First-principles data

crystal, symmetry, case, functional, result, measured
sodium metavanadate, "Cc, No. 9", -, HSE06, calculated band gap 3.13 eV, "NaVO3 (C2/c): band gap = 3.1 eV (powder, 295 K, diffuse reflectance)"
Ag4Fe2Sn2Se7S, "Pm, No. 6", pressurized to 4 GPa, OFR2, calculated lowest direct band-gap energy E_dir 0.484 eV, -
CaNi5Ge3, "P4/mbm, No. 127", -, r2SCAN, formation energy -0.42 eV per atom, -
SrMgBiI, "R-3m, No. 166", -, r2SCAN with spin–orbit coupling, spin splitting of the valence band 0.00 meV; spin-splitting coefficient α_VB 0.00 eV Å; CB spin splitting 0.00 meV; spin-splitting coefficient α_CB 0.00 eV Å, -
KNbO2(SeO4)·H2O, P21/c, temperature: 300, HSE06, "κ_L along the highest-κ_L direction (BTE, HSE06, 300 K) 1.22 W m-1 K-1; directionally averaged lattice thermal conductivity κ_L of the isotopically pure crystal at 300 K from the HSE06 phonon BTE 1.12 W m-1 K-1; proportion of heat-carrying phonon scattering due to 4-phonon interactions at 300 K (Peierls-Boltzmann equation, HSE06 hybrid functional) 24.0 %; thermal-conductivity-weighted median phonon mean free path at 300 K from HSE06 BTE calculations 11.7 nm; a-axis lattice thermal conductivity at 300 K (BTE, HSE06) 1.14 W m-1 K-1; phononic thermal conductivity κ_ph parallel to the crystallographic b axis at 300 K from the BTE at the HSE06 level 1.21 W m-1 K-1", -
Sc3MoN4, "P2/c, No. 13", "(010) slab, 12.4 Å slab", HSE06, surface ionization potential 2.03 eV, -
WTe, "P63/m, No. 176", -, r2SCAN, mass density 8.91 g cm⁻³; cohesive energy 5.19 eV per atom; D(E_F) 0.579 per eV per atom, -
K2YScS4, "P2/m, No. 10", -, r2SCAN, energy above hull (E_hull) 12 meV/atom; cohesive energy 4.81 eV per atom; mass density 2.89 g cm⁻³, -